Simulation summary

## SiP (silicon monophosphide) (P-3m1), (0001) in-plane biaxial strain of +1%
r²SCAN+rVV10 results
elastic strain energy: 2.603 meV per atom
average of the two in-plane principal stresses (tension taken as positive): 2.022 GPa

## Y2RuZnC (P4/mmm), +2% biaxial strain in the (100) plane
r2SCAN results
cell parameter along the c axis: 3.948 Å
ρ_calc: 6.031 g/cm³
mean distance to the closest neighbouring atom: 2.417 Å
d_min(C–first shell): 1.974 Å
longest C bond length in the first coordination shell: 1.974 Å
strain along the (100) plane normal: -0.653 %

## Ru (elemental ruthenium) (R-3m)
PBEsol results
density of states within about 0.2 eV of the Fermi energy: 0.851 states/eV per atom
average Fermi velocity: 5.484 10⁵ m/s
direction-averaged Drude plasma frequency: 7.608 eV
free-carrier plasma energy in the ab plane: 8.511 eV
Drude plasma frequency for light polarized along c: 5.365 eV
orientationally averaged ρλ figure of merit: 5.506 10⁻¹⁶ Ω m²
measured: Ru (P63/mmc): product of resistivity and mean free path 5.06 10⁻¹⁶ Ω m² (film, by Fuchs' model, Fuchs-Sondheimer fit of resistivity against thickness)

## Al3RhIr2 (Cmmm), (001) in-plane biaxial strain of +2%
MACE-MPA-0 (machine-learned potential) results
wavenumber of the lowest-lying optical phonon at the Brillouin zone centre (negative if imaginary): 93.48 cm^-1